Computed values

BaSn(AsO4)2 [C2/m] by HSE06 hybrid DFT → theoretical direct band gap 4.94 eV, theoretical band gap in the presence of spin-orbit coupling 4.84 eV, theoretical smallest direct gap including spin–orbit coupling (SOC) 4.94 eV
(V0.25In0.75)2O3 [R-3c], randomly mixed alloy by r2SCAN+U → ΔHf -2.04 eV atom⁻¹
Tl2Cd3F8 [C2/m] by r2SCAN meta-GGA → energy above the convex hull 51 meV per atom, cohesive energy 3.37 eV atom⁻¹, theoretical density 5.98 g/cc, ΔHf (incl. SOC) -2.230 eV atom⁻¹
Zr3AuO [Cmcm] by r2SCAN meta-GGA → imaginary dielectric function ε2 (interband only) at 3 eV 11, imaginary dielectric function ε2 (interband only) at 5 eV 7.3
CaC6 [P6_3/mmc] by r2SCAN meta-GGA → TDDFT absorption depth at 30.4 nm 20.0 nm, TDDFT absorption depth at 58.4 nm 7.3 nm, reflectance at a wavelength of 30.4 nm from time-dependent density functional theory 2.42 %, reflectance at a wavelength of 58.4 nm from time-dependent density functional theory 16.4 %
Rb2Te3 [Pnma], Te monovacancy, 4c (0.24, 0.25, 0.78) by HSE06 hybrid DFT → charge-state transition level (0/2−) referenced to the VBM 1.10 eV, charge-state transition level (0/2−) under the CBM 0.29 eV
Nb2MnSi3 [P6_3/mmc] by r2SCAN meta-GGA → real dielectric function ε1(633 nm) 10, imaginary part of the dielectric function at 633 nm 25
rhombohedral Al2O3 (01-12)/monoclinic MnPS3 (001) heterojunction by r2SCAN+rVV10 with HSE06 band edges → valence band offset of the film with respect to the substrate -1.33 eV, conduction band offset of the film with respect to the substrate 3.88 eV
Zr5Ge2Te [I4/mcm] by r2SCAN meta-GGA → small-sphere absorption in water over the 400–700 nm range 15 μm²/μm³, small-sphere absorption in water over the 700–1350 nm range 5.6 μm²/μm³
CdMn3Se2Te2 [R3m], at 1.5 GPa by DFT-LDA (remark: not the ground state) → magnetic moment 1.83 μ_B/atom
BaMg5Bi4 [P-3m1], interstitial Mg by r2SCAN+rVV10 with HSE06 band edges (remark: further charges may be stable) → charge-state transition level (2+/+) referenced to the VBM 0.56 eV, charge-state transition level (2+/+) under the CBM 0.03 eV, charge-state transition level (+/0) referenced to the VBM 0.58 eV, charge-state transition level (+/0) under the CBM 0.01 eV
(100) BaWFeP2 surface [I-4m2], 5.8 Å thick by vdW-DF2 → electron work function 3.89 eV
L12 Pd3Sn [Pm-3m], electrons by r2SCAN+SOC (remark: The undoped crystal's own electrons and holes change the coefficient by 10 μV/K or more up to 10²¹ per cm³ at 300 K, up to 10²¹ at 600 K and up to 10²¹ at 900 K, and the second set's often at heavier doping and lower temperature too. Those values, of which some even have their sign reversed, hang on the overlap, and on giving electrons and holes the same relaxation time) → Seebeck coefficient α for a doping density of 1e+18/cm³ at 600 K 63 μV K⁻¹, Seebeck coefficient α for a doping density of 1e+19/cm³ at 600 K 63 μV K⁻¹, Seebeck coefficient α for a doping density of 1e+20/cm³ at 600 K 61 μV K⁻¹, Seebeck coefficient α for a doping density of 1e+21/cm³ at 600 K 5 μV K⁻¹
C24H32Lu2O22 [P-1] by r2SCAN+rVV10 → number of 2p electrons per carbon atom in filled states 2.6, occupied C 2p band center relative to the valence band maximum -4.38 eV, number of 2p electrons per oxygen atom in filled states 4.8, occupied O 2p band center relative to the valence band maximum -3.48 eV
Ba3UZr2O9 [P-3m1] by r2SCAN+U shifted to the HSE06 gap → theoretical optical absorption onset relative to Eg 0.05 eV, energy at which direct absorption first reaches 10 per micrometre 5.77 eV, α_dir(589 nm) 1.9 per μm, ideal solar cell efficiency for a 0.5 μm thick absorber with direct absorption only 22.8 %
Ti3GaC2 [P6_3/mmc] by r2SCAN meta-GGA → ωp 3.6 eV, root-mean-square Fermi velocity 0.47 ×10⁶ m/s, total DOS at the Fermi level (both spins) 0.28 per eV per atom, electron-phonon coupling parameter λep 0.23, transport e-ph coupling strength (λtr) 0.27, phonon energy at 50% of the integrated transport EPC strength λtr 23 meV
Rh(001) on BeO(10−10) (wurtzite structure) by r2SCAN+rVV10 → interface distance d_int 2.23 angstrom
MnScSb2 [P-3m1] by AM05 (remark: doubtful: it includes the strain energy of another functional's geometry) → ΔHf -0.37 eV atom⁻¹
Rh5Zn2GaB2 [P4/mbm] by r2SCAN meta-GGA → average imaginary part of the interband relative permittivity (800–2500 nm) 30
LaSc2Se4 [Cmcm] by r2SCAN meta-GGA → La 5d partial density of states at the Fermi level per eV per La atom 0.30, La 4f partial density of states at the Fermi level per eV per La atom 0.20, Sc 3d partial density of states at the Fermi level per eV per Sc atom 0.92, Se 4p partial density of states at the Fermi level per eV per Se atom 0.042
Tl4PbTe3 [I4/mcm] by r2SCAN+rVV10 → number of 6s electrons per thallium atom in filled states 1.8, occupied Tl 6s band center relative to the valence band maximum -5.30 eV, number of 6p electrons per thallium atom in filled states 1.2, number of 6s electrons per lead atom in filled states 1.9, occupied Pb 6s band center relative to the valence band maximum -7.95 eV, number of 6p electrons per lead atom in filled states 1.7
EuMg2Sb2 [P-3m1] by revPBE+D3 → magnetic moment 1.40 μ_B/atom; vs lab value: saturation moment per atom = 1.4 μB (trigonal CaAl2Si2-type, single crystal, in a saturating field, 1.8 K, isothermal magnetization up to 5.5 T)
RbCoBr3 [P6_3/mmc] by r2SCAN+U+rVV10 → main component Vzz of the EFG tensor at Rb 1.59 ×10²¹ V/m², (Vxx − Vyy)/Vzz at the Rb site 0.00, magnitude of CQ(Rb) 5.14 MHz, max. NQR freq. (Rb) 2.57 MHz, main component Vzz of the EFG tensor at Co 8.13 ×10²¹ V/m², (Vxx − Vyy)/Vzz at the Co site 0.00
MoAl2 [P2/m] by PET-MAD-S 1.6 (machine-learned potential) → lowest zone-center optical phonon frequency (negative if imaginary) 50.08 cm^-1
Ge3Si [Pmma], -3% isotropic strain within the (010) plane by Tersoff (force field) (remark: without LO-TO splitting) → ω_max(Γ) 461 cm^-1
CsI2 [C2/m], +2% isotropic strain within the (100) plane by HSE06 hybrid DFT → theoretical smallest direct gap 2.407 eV
ZrP2S6 [P4_2/m], interstitial H by r2SCAN with HSE06 band edges → charge-state transition level (+/−) referenced to the VBM 1.81 eV, charge-state transition level (+/−) under the CBM 0.69 eV
ZnAlCr4S8 [F-43m] by r2SCAN meta-GGA → average on-site harmonic force constant for zinc 100 N/m, average on-site harmonic force constant for aluminum 163 N/m, average on-site harmonic force constant for chromium 180 N/m, average on-site harmonic force constant for sulfur 147 N/m
Sc6GeTe3Se2 [C2/m] by r2SCAN meta-GGA → unscreened plasma frequency 3.24 eV, rms Fermi velocity ⟨v_F²⟩^(1/2) 4.29 ×10⁵ m/s, figure of merit ρ0λ 20.9 ×10⁻¹⁶ Ω m², lowest Drude plasma frequency 2.37 eV, largest principal value of ωp 3.62 eV, ρ × λ (best axis) 16.6 ×10⁻¹⁶ Ω m²
SrMn3Ge2 [P6_3/mmc] by r2SCAN meta-GGA → magnitude of CQ(Ge) 15.4 MHz, max. NQR freq. (Ge) 2.56 MHz
YV0.25Mn0.75O3 [Pnma], randomly mixed alloy by r2SCAN+U → heat of mixing 3.5 meV per atom, solid-solution interaction parameter W 0.094 eV per shared site, spin magnetisation per atom 0.70 μ_B/atom, theoretical density 5.59 g/cc, volume in excess of the Vegard's law prediction -0.1 %
SrBeTh2N4 [Cmcm] by r2SCAN meta-GGA → avg. Bader charge (Sr) 1.51 e, avg. Bader charge (Be) 1.67 e, avg. Bader charge (Th) 2.39 e, avg. Bader charge (N) -1.99 e